Q: What does r2SCAN meta-GGA give for monoclinic La₃BiO₃ (#12)?
A: The avg. on-site spring constant k of La is 150 N/m, the avg. on-site spring constant k of Bi is 75 N/m and the avg. on-site spring constant k of O is 101 N/m.

Task: estimate the r2SCAN meta-GGA result for rhombohedral YScMg₂Ag₄(10-11) (#166) (terminated by Y over Ag and, on the other side, terminated by Ag over Mg).
Answer: average surface formation energy 1.25 J m-2 and mean tensile surface stress averaged over in-plane directions 1.0 N/m

Task: estimate the r²SCAN+rVV10 result for monoclinic C₁₀H₁₉Br₂N₃ (#4).
Answer: number of 4p electrons per bromine atom in filled states 5.7 and centroid of the occupied Br 4p PDOS (E_VBM = 0) -0.47 eV

Task: estimate the DFT-LDA result for SrZn2Y (Fm-3m).
Answer: elastic stiffness c44 34.97 GPa, Poisson's ratio (Voigt–Reuss–Hill average) 0.262, longitudinal sound speed in the polycrystalline material 4.040 km/s, transverse acoustic velocity vT in polycrystalline form 2.292 km/s and θD from elastic constants 265.7 K

Q: What does r2SCAN meta-GGA give for orthorhombic Sc₁₂Ni₅Al (#71)?
A: The density is 4.08 g/cm3, the energy above the convex hull of competing phases is 4 meV per atom, the cohesive energy (E_coh) is 4.52 eV per atom and the electronic density of states at the Fermi level N(EF) is 0.93 per eV per atom.

Task: estimate the r²SCAN+rVV10 with HSE06 band edges result for lanthanum substituting for barium (La_Ba) in orthorhombic BaTb₂S₄ (#62) (remark: 4f levels left out).
Answer: (0/+) thermodynamic transition level above the valence band edge 2.55 eV and (0/+) thermodynamic transition level below the conduction band edge 0.03 eV

When unstrained KTe (P63/mmc) is measured, the volume is 42.70 Å³/atom (diffraction).
Q: What does r2SCAN meta-GGA give for orthorhombic KTe (#55) (-2.4% (001) biaxial strain)?
A: The volume is 35 Å3/atom.

Task: estimate the r2SCAN meta-GGA result for tetragonal GdGa₆ (#125).
Answer: DOS at EF 0.14 per eV per atom